DFT results

Ga3InO6 [No. 8]; r2SCANh; calculated minimum direct band gap 3.61 eV; calculated E_gap with SO coupling 3.56 eV; calculated density 6.17 g/cm^3; signed distance to the hull of all other phases (positive above) 24 meV atom⁻¹; vs lab value: (In0.25Ga0.75)2O3 (alloy): band gap 4.55 eV (film); In0.5Ga1.5O3 (alloy, monoclinic beta-Ga2O3 type (dominant), C2/m): band gap 4.55 eV (film)